Simulation summary

zirconium nitride (Zr₇N₈) (Fm3̄m, #225) was studied in r2SCAN, where its calculated density equals 6.56 g/cm^3, its energy relative to competing phases equals 22 meV atom⁻¹, its E_coh equals 7.07 eV per atom and its D(EF) equals 0.19 per eV per atom.
Within r2SCAN+rVV10, indium zirconium chloride (In₃ZrCl₇) (Cm, #8) is found to have an average Bader volume per In atom of 30.8 Å3, an average Bader volume per Zr atom of 11.8 Å3 and an average Bader volume per Cl atom of 31.8 Å3.
Mg3Cu8Zn (R3m) was studied in r2SCAN, where its E_form equals -0.10 eV per atom.
Within r2SCAN, the Sc-Ir-Pt-Sn compound Sc₂IrPt₃Sn₄ (P4̄m2, #115) is found to have a Fermi-level density of states of 0.56 per eV per atom.
A (110) slab of Ti-Ru-Rh-Zn compound TiRuRhZn (F4̄3m, #216) (4.3 Å thick film) was studied in PBEsol, where its surface energy per unit area equals 2.26 J m-2.
Within r2SCAN+rVV10, cesium strontium plutonium chloride (CsSr₂PuCl₈) (Pmmm, #47) is found to have a dNN(Pu–Cl) of 2.79 angstrom, a dNN(Sr–Cl) of 2.90 angstrom and a dNN(Cs–Cl) of 3.23 angstrom.
chromium vanadium selenide (CrVSe₄) (P2/m, #10) was studied in r2SCAN+rVV10, where its V NQCC (absolute value) equals 3.14 MHz and its position of the highest-frequency peak in the vanadium NQR spectrum equals 0.639 MHz.
rubidium copper selenide (RbCuSe) (P6₃/mmc, #194) was studied in r2SCAN, where its calculated density equals 4.834 g/cm^3, its average nearest-neighbor distance ⟨dNN⟩ equals 2.790 angstrom, its a-axis length equals 4.185 angstrom, its c-axis lattice parameter equals 10.33 angstrom and its mean distance between the rubidium site and the 12 closest atoms equals 3.536 angstrom.
Within r2SCAN, rubidium potassium indium fluoride (RbK₂In₃F₁₂) (R3̄m, #166) is found to have a convex hull distance ΔE_hull of 46 meV atom⁻¹, an E_coh of 4.02 eV per atom and a calculated density of 3.66 g/cm^3.
Within HSE06, the neutral point defect La_{Mg} in Mg-La-Pt compound Mg₂LaPt₂ (P4/mmm, #123) (30-atom supercell, referenced to the pure elements) (remark: doubtful: it includes the strain energy of another functional's geometry) is found to have a formation energy of 1.13 eV.
Within HSE06, the point defect As_{O} in ferroelectric orthorhombic hafnium(IV) oxide (crystallographic site 4a located at 0.13, 0.43, 0.36) (remark: further charges may be stable) is found to have a ZPL position for hole capture by a center of charge -1 of 3.42 eV.
a Cmcm CaAg (010)/R3̄c AlF₃ (011̄2) stack, fit 2 was studied in r2SCAN+rVV10 with HSE06 band edges (remark: this method failed a lab check: a barrier's change between two metals on one substrate), where its Schottky barrier to the conduction band equals 1.82 eV and its Schottky barrier to the valence band equals 8.93 eV.
NiAl7 (C2/m) was studied in PBEsol, where its lowest q = 0 optical phonon frequency ν_opt (minus sign if imaginary) equals 72.94 1/cm, its λ equals 0.457 and its electron mean free path λ (300 K) equals 9.424 nm.
Within LDA, molybdenum aluminum oxide (MoAlO₄) (Cmmm, #65) (in the MoInO₄ lattice) is found to have a magnetic moment of 0.15 Bohr magnetons per atom.
Within r2SCAN+SOC, Hg₂CdTeSe₂ (Cmc2₁, #36) (remark: The undoped crystal's own electrons and holes change the coefficient by 10 μV/K or more up to 10¹⁹ per cm³ at 300 K, up to 10²⁰ at 600 K and up to 10²⁰ at 900 K, and the second set's often at heavier doping and lower temperature too. Those values, of which some even have their sign reversed, hang on the gap, and on giving electrons and holes the same relaxation time. r2SCAN usually makes a gap too narrow. HSE06 gives these bands a gap of 0.29 eV) is found to have a Seebeck tensor component Saa at 300 K without doping of -82 uV/K, a Seebeck tensor component Saa at 600 K without doping of -80 uV/K, a Seebeck tensor component Saa at 900 K without doping of -76 uV/K, a Seebeck coefficient Sb of the undoped material at 300 K of -80 uV/K, a Seebeck coefficient Sb of the undoped material at 600 K of -77 uV/K and a Seebeck coefficient Sb of the undoped material at 900 K of -75 uV/K.
the Ba-Pd-In-Sn compound BaPd₂InSn (P4/nmm, #129) was studied in r2SCAN, where its In NQCC (absolute value) equals 83.6 MHz, its position of the highest-frequency peak in the indium NQR spectrum equals 13.9 MHz, its EFG Vzz (Sn) equals -11.2 ×10²¹ V/m² and its asymmetry parameter of the electric field gradient at Sn equals 0.00.
Within r2SCAN, CaSmCuO₃Cl (P4/nmm, #129) (at a temperature of 300 K) is found to have a median phonon group velocity (heat-carrying modes, κ_max direction) of 2.5 km s⁻¹ and a median relaxation time of heat-carrying phonons along the highest-κ direction of 2.0 ps.
the Sr-Hg-Ga compound SrHg₂Ga₂ (P4/nmm, #129) was studied in MACE-MPA-0 (machine-learned potential), where its lowest q = 0 optical phonon frequency ν_opt (minus sign if imaginary) equals 14.15 1/cm.
palladium vanadium telluride (PdVTe₅) (Cmcm, #63) was studied in r2SCAN+rVV10, where its dNN(Pd–Te) equals 2.68 angstrom and its dNN(V–Te) equals 2.75 angstrom.
YbB2 (P6/mmm) was studied in r2SCAN, where its distance between nearest boron atoms equals 1.87 angstrom and its dNN(Yb–B) equals 2.67 angstrom.
Within r2SCAN+rVV10, AgScTe2 (R-3m) is found to have a CBM effective mass of 0.80 m₀.
A (011̄2) slab of strontium molybdenum oxide (Sr₃MoO₆) (R3̄, #148) (terminated by Sr over 2 O and Sr) was studied in r2SCAN, where its directionally averaged tensile surface stress equals -0.4 N/m.
Measurements on USb2 (P4/nmm) find a volume of 26.59 Å³/atom (diffraction). Within PET-OMat-S (machine-learned potential), uranium diantimonide (USb₂) (P4/nmm, #129) (remark: not the ground state) is found to have a volume of 27.0 Å^3/atom.
Within HSE06, CsKVF₂Br₄ (I4̄m2, #119) (in the CsRbVF₂Br₄ lattice) (remark: doubtful) is found to have a hole eff. mass (directional harmonic avg.) of 1.391 m₀.